{"formula": "La2MnGaO6", "sg": "P21/c", "xc": "r2SCAN+U", "root mean square displacement (RMSD) of La along the crystallographic a axis at 298 K [Å]": 0.069, "RMS atomic displacement (La, b axis, 298 K) [Å]": 0.073, "square root of the c-axis mean-square displacement (MSD) of La at 298 K [Å]": 0.071, "root mean square displacement (RMSD) of Mn along the crystallographic a axis at 298 K [Å]": 0.057, "RMS atomic displacement (Mn, b axis, 298 K) [Å]": 0.055, "square root of the c-axis mean-square displacement (MSD) of Mn at 298 K [Å]": 0.062}
{"formula": "K2Mn3V2O8(CO3)", "sg": "P63/m", "xc": "r2SCAN+U", "theoretical minimum vertical gap between the valence and conduction bands [eV]": 2.36}
{"formula": "Li4RhH4", "sg": "I4/m", "xc": "r2SCAN meta-GGA", "phonon energy ħω below which 50% of the resistivity ρ(77 K) arises [meV]": 12}
{"formula": "Fr2N2Br", "sg": "C2/m", "xc": "r2SCAN+rVV10", "Fr-site Vzz [×10²¹ V/m²]": -5.43, "quadrupole asymmetry parameter for francium": 0.78, "N-site Vzz [×10²¹ V/m²]": -5.23, "quadrupole asymmetry parameter for nitrogen": 0.05, "modulus of the nitrogen nuclear quadrupole coupling e²Qq/h [MHz]": 2.59, "highest nuclear quadrupole resonance frequency of nitrogen [MHz]": 1.97}
{"formula": "Ga3B5N5P3", "sg": "P3m1", "xc": "rev-vdW-DF2", "volume per atom [Å³/atom]": 11.1}
{"formula": "Zn3Al2Te6", "sg": "C2", "case": "neutral V_Al center, Al-rich", "xc": "r2SCAN+rVV10", "ΔEf [eV]": 3.37}
{"formula": "LaCuO3", "sg": "Ama2", "xc": "r2SCAN meta-GGA", "root mean square displacement (RMSD) of O along the crystallographic a axis at 298 K [Å]": 0.075, "RMS atomic displacement (O, b axis, 298 K) [Å]": 0.084, "square root of the c-axis mean-square displacement (MSD) of O at 298 K [Å]": 0.093}
{"formula": "Rb2NaYbBr6", "sg": "Fm-3m", "xc": "r2SCAN+rVV10", "theoretical minimum vertical gap between the valence and conduction bands [eV]": 0.33, "theoretical Eg^SOC [eV]": 0.24}
{"formula": "Rb2Cu3AcF12", "sg": "R-3m", "xc": "r2SCAN meta-GGA", "Cu-site Vzz [×10²¹ V/m²]": 13.7, "quadrupole asymmetry parameter for copper": 0.05}
{"formula": "Li2PdSb", "sg": "F-43m", "xc": "r2SCAN meta-GGA", "density of states at the Fermi level [per eV per atom]": 0.31}
{"formula": "CaYSb", "sg": "I4/mmm", "xc": "r2SCAN+rVV10", "remark": "metallic, and in good metals electrons carry most of the heat", "B/G": 1.41, "longitudinal speed of sound [km/s]": 4.62, "shear wave velocity [km/s]": 2.79, "Debye sound velocity vD [km/s]": 3.08, "TD [K]": 300, "minimal lattice thermal conductivity (k_min) [W/m·K]": 0.61}
{"formula": "Sc6TcO12", "sg": "R-3", "xc": "r2SCAN meta-GGA", "hole effective mass in the ab plane [m_e]": 33, "hole effective mass along the c axis [m_e]": 36}
{"formula": "ZrIn2Ga", "sg": "P4/mmm", "case": "neutral V_In center, 32-atom cell, from the pure elements", "xc": "r2SCAN+SOC", "remark": "doubtful: it includes the strain energy of another functional's geometry", "ΔEf [eV]": 0.59}
{"formula": "DyCo2Si2", "sg": "I4/mmm", "measured": "a = 3.936, c = 9.75 Å (diffraction)", "xc": "DFT (PBEsol)", "cell parameter a [Å]": 3.828, "cell parameter along the c axis [Å]": 9.639}
{"formula": "TiBe12", "sg": "I4/mmm", "measured": "a = 7.35 Å (Mn12Th type)", "xc": "revPBE", "cell parameter a [Å]": 7.371, "cell parameter along the c axis [Å]": 4.186}
{"formula": "AgAsSe", "sg": "Pnma", "xc": "PET-OMAD-S (machine-learned potential)", "volume per atom [Å³/atom]": 25.0}